Computed values

TiNbPt2Si2 [Pmc21], 1 + 1 superlattice by PET-OMat-S (machine-learned potential) → G_VRH 87.47 GPa, VRH Young's modulus 229.3 GPa, maximum phonon frequency at Γ (simulation cell) 427.8 1/cm, Hill-averaged Poisson ratio 0.311, longitudinal acoustic velocity (polycrystalline average) 5.456 km/s, speed of sound (shear waves, polycrystal) 2.857 km/s
tetragonal TbNi10Si2 [P4/nmm] by r2SCAN meta-GGA → average volume per atom 11.7 Å³/atom; vs measured: volume 12.06 Å³/atom (diffraction)